Task: estimate the r²SCAN result for tetragonal AlGaCu2S4 (space group I-42m, No. 121) (300 K).
Answer: lattice thermal conductivity along the a axis within a single 100 nm grain 4.0 W/(m K), phonon thermal conductivity in the b direction inside one 100 nm grain 4.0 W/(m K) and single-grain lattice thermal conductivity κl (c axis, 100 nm grain) 2.7 W/(m K)

Q: What does r²SCAN give for tetragonal AlNb (space group P4/mmm, No. 123)?
A: The Nb 4d contribution to N(EF) in states per eV per Nb atom is 0.80 and the Al 3p contribution to N(EF) in states per eV per Al atom is 0.13.

Task: estimate the LDA result for a neutral Pd-on-Ag antisite defect (PdAg) in tetragonal Ag2Au9Pd (space group P4/mmm, No. 123) (pure-element reservoirs, 24-atom supercell) (remark: doubtful: it includes the strain energy of another functional's geometry).
Answer: E_form 0.01 eV

Q: What does r2SCAN+rVV10 give for BaLa2S4 (space group Pnma) (at 600 K)?
A: The lattice thermal conductivity along the a axis within a single 100 nm grain is 0.76 W/(m K), the phonon thermal conductivity in the b direction inside one 100 nm grain is 1.2 W/(m K) and the single-grain lattice thermal conductivity κl (c axis, 100 nm grain) is 0.78 W/(m K).

Task: estimate the AM05 result for cubic MgNaAs (space group F-43m, No. 216).
Answer: ΔEf -0.49 eV atom⁻¹

Task: estimate the MACE-MPA-0 (machine-learned potential) result for NbVRu2 (space group P4/mmm).
Answer: volume per atom 15.0 Å³/atom

Task: estimate the r²SCAN result for a neutral S vacancy defect (VS) in orthorhombic Sc7SiS5 (space group Cmcm, No. 63) (4a position, fractional coordinates 0, 0, 0, sulfur-rich environment).
Answer: defect formation energy without geometry optimisation 4.36 eV and total magnetic moment change ΔM 0.0 μ_B

Q: What does HSE06 give for monoclinic Pb2LiKS3 (space group Cm, No. 8)?
A: The computed lowest direct band-gap energy E_dir is 2.350 eV.

Task: estimate the r2SCAN+rVV10 result for 2H-VSe2 (space group P63/mmc).
Answer: E_exf per unit area 21.6 meV/Å^2 and exfoliation energy excluding the vdW contribution 4.5 meV/Å^2

Q: What does r²SCAN give for orthorhombic CuRh2Pr2 (space group Cmce, No. 64)?
A: The modulus of elasticity in shear is 23 GPa and the Young's modulus is 64 GPa.

Task: estimate the r²SCAN result for hexagonal SnPtLaH2 (space group P63/mmc, No. 194).
Answer: number of electrons in occupied 5s states per Sn atom 1.4, occupied Sn 5s band center relative to the Fermi level -7.55 eV, number of electrons in occupied 5p states per Sn atom 2.8, occupied Sn 5p band center relative to the Fermi level -2.54 eV, number of electrons in occupied 1s states per H atom 1.1 and occupied H 1s band center relative to the Fermi level -5.65 eV

Q: What does HSE06+SOC give for n-type conduction in tetragonal LiSiBO4 (space group I-4, No. 82)?
A: The maximum S²σ/τ at 300 K is 3.1 ×10¹⁰ W/(m K² s), the maximum S²σ/τ at 600 K is 8.6 ×10¹⁰ W/(m K² s) and the maximum S²σ/τ at 900 K is 16 ×10¹⁰ W/(m K² s).

Q: What does r²SCAN give for tetragonal Ni2LaSi2 (space group P4/nmm, No. 129)?
A: The unscreened Drude plasma frequency ħω_p is 4.35 eV, the smallest eigenvalue of the unscreened plasma frequency tensor is 2.90 eV, the lowest plasmon energy ħω_pl is 15.42 eV, the solar absorptivity of the opaque material is 44 %, the light transmittance τv of a 10 nm layer is 34 % and the hyperbolic window width is 0.00 eV.

Task: estimate the r²SCAN result for the (11-21) surface of LaPd5 (space group P6/mmm).
Answer: WF 4.31 eV

Task: estimate the GAM result for orthorhombic Be3MgSeTe3 (space group Amm2, No. 38) (remark: doubtful: it includes the strain energy of another functional's geometry).
Answer: ΔEf 0.09 eV atom⁻¹

Task: estimate the r²SCAN result for cubic Al4Ag4Ba3 (space group I-43m, No. 217).
Answer: electric field gradient (EFG) Vzz at aluminum nuclei -0.27 ×10²¹ V/m², Al-site field-gradient asymmetry parameter 0.00, absolute value of eQV_zz/h at the aluminum nucleus 0.963 MHz and highest-frequency Al NQR line 0.289 MHz

Q: What does r2SCAN+rVV10 give for triclinic C12H12N10O10S2Zn (space group P-1, No. 2)?
A: The modulus of elasticity in shear is 7.8 GPa, the Young's modulus is 20.4 GPa, the Poisson's coefficient ν is 0.31, the crystal density is 1.95 g/cm^3, the K is 16.2 GPa and the universal anisotropy index (5G_V/GR + KV/KR − 6) is 2.2.

Task: estimate the r²SCAN result for monoclinic Sc8C2N3 (space group C2/m, No. 12).
Answer: ΔEf -1.26 eV atom⁻¹

Q: What does r2SCAN+U give for Ba4SrMn2O9 (space group P321)?
A: The 11 component of the elastic stiffness tensor in Voigt notation is 152 GPa, the 12 component of the elastic stiffness tensor in Voigt notation is 64.7 GPa, the 13 component of the elastic stiffness tensor in Voigt notation is 47.3 GPa, the 33 component of the elastic stiffness tensor in Voigt notation is 227 GPa, the 44 component of the elastic stiffness tensor in Voigt notation is 39.4 GPa and the 14 component of the elastic stiffness tensor in Voigt notation is 0.1 GPa.

Task: estimate the r²SCAN result for tetragonal In2GeSe (space group I-42d, No. 122).
Answer: r2SCAN band gap before spin-orbit correction 0.24 eV

Q: What does r²SCAN give for a (101)-oriented tetragonal AgCu7 surface (space group P4/mmm, No. 123) (terminated by a half layer of Cu over Cu, Cu, Cu and Ag)?
A: The surface energy σ is 1.62 J/m^2.

Q: What does r²SCAN give for ZrAuIn (space group P63/mmc)?
A: The crystal density is 10.90 g/cm^3, the avg. NN distance rNN is 2.872 angstrom, the lattice parameter a is 4.819 angstrom, the lattice parameter c is 6.106 angstrom and the shortest interatomic distance involving Au is 2.782 angstrom.

Q: What does r²SCAN give for monoclinic Y4COS2 (space group P2/m, No. 10)?
A: The imaginary part of the dielectric constant due to interband transitions at 3 eV is 3.5 and the imaginary part of the dielectric constant due to interband transitions at 5 eV is 4.1.

Task: estimate the r²SCAN result for rhombohedral MoW3 (space group R-3m, No. 166).
Answer: real dielectric function ε1(633 nm) 6.7 and ε″(633 nm) 28

Task: estimate the r²SCAN result for orthorhombic IrRhTi6 (space group Cmmm, No. 65).
Answer: electric field gradient (EFG) Vzz at rhodium nuclei 9.78 ×10²¹ V/m² and Rh-site field-gradient asymmetry parameter 0.17

Q: What does HISS give for orthorhombic Ni5Ta (space group Cmmm, No. 65) (remark: without LO-TO splitting)?
A: The top zone-centre optical mode is 274 1/cm.

Task: estimate the PBEsol result for tetragonal NbTaZr2Ge2 (space group P-4m2, No. 115).
Answer: minimum optical phonon frequency ω_min at the Γ point (imaginary modes negative) 116.3 1/cm, phonon-limited in-plane resistivity ρab at 300 K 14.59 uOhm cm, c-axis ρe-ph at 300 K 39.83 uOhm cm, electron-phonon coupling strength λ 0.242 and electronic MFP λe (T = 300 K) 10.72 nm

Task: estimate the r²SCAN result for spinel trigermanium tetranitride (remark: without LO-TO splitting).
Answer: top zone-centre optical mode 853 1/cm
Experimentally, Ge3N4 (Fd-3m) has a highest zone-centre phonon of 854 cm⁻¹ (polycrystal, Raman).

Q: What does r²SCAN give for trigonal Ag2ThP2 (space group P-3m1, No. 164) (300 K)?
A: The κL is 2.9 W/(m K), the lattice thermal conductivity without isotope scattering is 2.9 W/(m K), the lattice thermal conductivity κL for 100 nm grains is 2.1 W/(m K), the lattice thermal diffusivity is 1.5 mm²/s, the CV per unit volume is 1.85 MJ/(m³ K) and the specific-heat-weighted anharmonic phonon linewidth in percent of frequency is 2.0.

Task: estimate the r2SCAN+rVV10 result for tetragonal Bi4NiPa2 (space group P-4m2, No. 115).
Answer: occupied Bi 6s band center relative to the Fermi level -11.16 eV, number of electrons in occupied 6p states per Bi atom 3.2 and occupied Bi 6p band center relative to the Fermi level -2.95 eV

Task: estimate the PBEsol result for EuOCl (space group R-3m).
Answer: minimum optical phonon frequency ω_min at the Γ point (imaginary modes negative) 73.85 1/cm

Task: estimate the r²SCAN result for rhombohedral Al4PAs2Sb (space group R3m, No. 160) (pressurized to 1.5 GPa).
Answer: minimum optical phonon frequency ω_min at the Γ point (imaginary modes negative) 51.70 1/cm, orientation-averaged phonon thermal conductivity at 300 K 37.53 W/(m K), phonon thermal conductivity perpendicular to the c-axis at 300 K 45.40 W/(m K) and orientation-averaged phonon thermal conductivity at 300 K for isotopically pure material 37.92 W/(m K)